compound	symmetry	system	experimental value	method	electronic heat capacity coefficient γ [mJ/(mol K²)]
Co3Cu	P4/mmm	-	-	PBEsol+DMFT	48.20
Ni6InSb	P-6m2	-	-	PBEsol+DMFT	15.744
LuPd2Ga2	I4/mmm	fixed LuPd2Si2 cell	-	PBEsol+DMFT	6.705
VGa4	Im-3m	-	-	PBEsol+DMFT	12.880
MgCoFe2B	P4/mmm	-	-	PBEsol+DMFT	116.60
Ru2Cu7Al3	I-4m2	+1% biaxial strain in the (001) plane	-	PBEsol+DMFT	20.94
Co3AgAl3	I4mm	-	-	PBEsol+DMFT	81.62
CoSi	P6_3/mmc	-	CoSi (B20, P213): Sommerfeld coefficient = 1.1 mJ/(mol K²)	PBEsol+DMFT	2.764
orthorhombic Cr2B	-	+2.4% biaxial strain parallel to (001)	Cr2B (Fddd): Sommerfeld coefficient = 11.1 mJ/(mol K²) (from 2 to 10 K, from the heat capacity, on a polycrystal)	PBEsol+DMFT	8.385
Nb3Hg	Pm-3n	-	-	PBEsol+DMFT	19.960
Cr8Co	C2/m	-	-	PBEsol+DMFT	56.817
NiBi2	C2/m	+0.8% uniaxial strain along [001]	-	PBEsol+DMFT	3.765
Ta2VSnSe8	P3m1	uniaxial ε_[11-20] = -3%, ε⊥ = 0	-	PBEsol+DMFT	23.66
LaCoAs2	P4/nmm	-	-	PBEsol+DMFT	9.428
Ni2SnSb	Amm2	-	-	PBEsol+DMFT	5.148
TaNb3Co8Al4	Pm-3m	-	-	PBEsol+DMFT	92.85
ScIrCoIn	F-43m	(1 1 0) slab, 8.9 Å thin film	-	PBEsol+DMFT	14.012
Ti2VSi2	P4/mbm	(1 0 0) slab, 6.4 Å thin film	-	PBEsol+DMFT	25.110
Cr3GaC2	P6_3/mmc	uniaxial [11-20] strain of +0.5%	-	PBEsol+DMFT	22.452
CoPd2	C2/m	(1 0 0) slab, 4.8 Å thin film	-	PBEsol+DMFT	105.18
V2MoTe6	C2/m	-	-	PBEsol+DMFT	6.723
ReNiSn	P-43m	-	-	PBEsol+DMFT	9.735
PdCo2InSb	P3m1	-	-	PBEsol+DMFT	9.995
RhPdGa	I4mm	(1 0 0) slab, 11.6 Å thin film	-	PBEsol+DMFT	6.060
Y3Rh2ZnIn3	P-62m	-	-	PBEsol+DMFT	11.781
NaLiBa2Nb4O12	I4/mmm	at 6 GPa	-	PBEsol+DMFT	11.84
Pt4NiAg	P4/mmm	(1 0 1) slab, 8.0 Å thin film	-	PBEsol+DMFT	31.638
TiW2	I4/mmm	(0 0 1) slab, 4.7 Å thin film	-	PBEsol+DMFT	6.138
RhCo7	Fm-3m	+4.5% biaxial strain parallel to (001)	-	PBEsol+DMFT	138.88
TaVNi12In2	I4/mmm	-	-	PBEsol+DMFT	7.14
ZrCoSi	P2_1/m	(0 1 0) slab, 3.8 Å thin film	-	PBEsol+DMFT	3.546
YFe2P2	I4/mmm	fixed YRu2P2 cell	-	PBEsol+DMFT	15.285